trigonal LaAgAu$_2$Al$_2$ (space group P$\bar{3}$m1, trigonal) was studied in r²SCAN, where its volume equals 20.5 Å³ per atom. Within r²SCAN, monoclinic Mg$_4$RhGa (space group C2/c, monoclinic) is found to have a volume of 20.1 Å³ per atom. Ca4SeTe3 (space group Cmmm) (+1.5% uniaxial strain along [010]) was studied in SevenNet-l3i5 (machine-learned potential), where its volume equals 31.4 Å³ per atom. Measurements on HfPtSn (F-43m) find a volume of 20.94 Å³/atom (diffraction). half-Heusler HfPtSn was studied in optB86b-vdW, where its volume equals 21.2 Å³ per atom.